Simulation summary

Li₃MnPS (No. 24) / r²SCAN / largest atomic moment: 4.01 μB / magnetisation: 0.00 T / lead of parallel spins over the best other order: -155 meV per magnetic atom
zinc-blende CdTe, (111) biaxial strain, ε = +1.5% / r2SCAN+D3(BJ) / energy relative to the unstrained cell: 3.510 meV/atom / mean in-plane stress, positive in tension: 1.077 GPa
double perovskite Sr₂LuBiO₆ / r²SCAN / energy of formation: -2.67 eV per atom
FeTiO(PO₄) (No. 15) / r2SCAN+U / energy of formation: -2.55 eV per atom
NiRh2Ir (P4mm) / r²SCAN (remark: the magnetic order is undecided) / net moment: 0.15 μB per atom
cubic TaC, (001) biaxial strain, ε = -0.8% / PET-OMAD-S (machine-learned potential) / energy relative to the unstrained cell: 3.345 meV/atom / mean in-plane stress, positive in tension: -6.202 GPa
RuC2 (Pmmn), on the lattice of RuB2 / GGA-PBEsol / mean distance to the nearest neighbour: 1.732 Å / mean distance from the C site to its 3 nearest neighbours: 1.594 Å
RbAsH2 (Amm2) / r²SCAN / density: 3.10 g/cm³ / energy above competing phases: 13 meV/atom / cohesive energy: 2.36 eV/atom
RbV₂HS₂ (No. 123) / r²SCAN / net moment: 0.00 μB per atom
RhSe (No. 194) / r²SCAN / density: 8.91 g/cm³ / energy above competing phases: 132 meV/atom / cohesive energy: 4.28 eV/atom / states at Fermi level: 0.65 per eV per atom
BaAlGeH (P3m1), at 8 GPa / GGA-PBEsol / lowest optical phonon at the zone centre (negative if imaginary): 128.9 cm⁻¹
low quartz (SiO₂) / HSE06@PBE / calculated smallest direct gap: 7.988 eV [experimental value: SiO2 (P42/mnm): optical gap = 8.75 eV (single crystal, 290 K, optical absorption threshold)]